DFT results

At the r2SCAN+rVV10 level, Li2SrSiTe4 (space group I-42m) shows a band gap pressure coefficient of -72.3 meV/GPa, a computed volumetric deformation potential of the energy gap of 2.16 eV, a computed direct-gap volume deformation potential aV of 2.16 eV and a bulk modulus of 29.9 GPa.

At the PBEsol0 level, S at the Cl position (site 4 of 4) in KMo2O2Cl7 (space group C2/c) (1 in 14) shows a computed largest energy gap near the Fermi level of 3.141 eV, a computed energy separation between the highest filled and lowest empty states of 3.141 eV, a net magnetic moment of the simulation cell (spin only) of 3 μ_B and a highest spin moment of any atom of 0.455 μ_B.

At the MEAM (force field) level, MnFe5Ni4 (space group P4/mmm) shows a G_VRH of 62.00 GPa, an aggregate Young's modulus Y (VRH) of 166.1 GPa, a C11 of 299.8 GPa, a C12 of 86.15 GPa, a C13 of 129.7 GPa and a C33 of 266.2 GPa.

At the r2SCAN level, Ca2RhCu3Ge4 (space group P-4m2) (remark: metallic, and in good metals electrons carry most of the heat) shows a K/G of 3.01, a longitudinal acoustic velocity of 4.61 km/s, a transverse speed of sound of 2.21 km/s, an average elastic wave velocity vm of 2.48 km/s, a Debye temp. of 285 K and a κ_min of 0.75 W m⁻¹ K⁻¹.

According to r2SCAN, Ga4AlPAs4 (space group R3m) has an E_form of -0.5 eV/atom.

At the r2SCAN level, YPt2Si (space group Cmcm) shows a volume of 17 A^3/atom.

According to PET-OMat-S (machine-learned potential), LiYS2 (space group I-42d) has a lowest zone-center optical phonon frequency (negative if imaginary) of 85.51 cm⁻¹.

At the PBEsol+D3(BJ) level, Au substituting for Li (site 2 of 2) in hexagonal LiO (space group P63/mmc) (6.25% Au) shows a computed largest energy gap near the Fermi level of 1.855 eV and a computed energy separation between the highest filled and lowest empty states of 1.855 eV. As measured, undoped LiO (P63/mmc) has an optical gap of 3.0 eV (powder, 295 K, UV/Vis diffuse reflectance).

According to TASK, Ge6SnSe8 (space group R-3) has an effective mass of electrons of 0.85 m_e.

At the r2SCAN level, L21 Ru2VGe shows an imaginary part of the interband dielectric function at 3 eV of 37 and an imaginary part of the interband dielectric function at 5 eV of 11.

According to r2SCAN, U2Co21B6 (space group Fm-3m) has a U spin moment magnitude (with SOC) of 0.84 μ_B and a net μ_spin (SOC) of 23.47 μB per formula unit.

At the r2SCAN level, Tm(SeO3)F (space group P2_1/c) shows a conduction-band effective mass 9° off the bc-plane normal of 1.0 m_e, an effective electron mass in the b direction of 1.7 m_e and a me* at 9° from c of 3.5 m_e.

At the HSE06 level, the (100) surface of Cd4FeOSe4 (space group I-4) (13.6 Å film) shows a surface IP of 6.1 eV.

According to r2SCAN+rVV10, melt-quenched amorphous GeSbTe (atomic ratio Ge:Sb:Te = 8:9:83) (remark: a learned potential made the glass; this method failed its lab check; its conductivities tend to be low) has a κAF at 100 K of 0.136 W m⁻¹ K⁻¹, a κAF at 150 K of 0.140 W m⁻¹ K⁻¹, a κAF at 200 K of 0.142 W m⁻¹ K⁻¹, a κAF at 250 K of 0.143 W m⁻¹ K⁻¹, a κAF at 400 K of 0.144 W m⁻¹ K⁻¹ and a κAF at 500 K of 0.144 W m⁻¹ K⁻¹.

At the r2SCAN level, MgRh3Ir2 (space group C2/m) shows a reflectance at a wavelength of 450 nm of 70 %, a reflectance at a wavelength of 550 nm of 71 %, a reflectance at a wavelength of 633 nm of 73 % and a reflectance at a wavelength of 650 nm of 73 %.

According to r2SCAN + spin-orbit coupling, holes in CH3NH3AsO2·H2O (space group P21) has a S (300 K, doping 1e+18 cm⁻³) of 592 μV K⁻¹, a S (300 K, doping 1e+19 cm⁻³) of 393 μV K⁻¹, a S (300 K, doping 1e+20 cm⁻³) of 196 μV K⁻¹ and a S (300 K, doping 1e+21 cm⁻³) of 35 μV K⁻¹.